DFT results

According to r2SCAN linear response, Monte Carlo, double perovskite Sr₂CrOsO₆ (space group R-3, no. 148) (transition: Curie) has a TC (linear response) of 564 K. In experiments on it, the Curie temperature is 725 K (roughly, by SQUID magnetometry, on a polycrystal).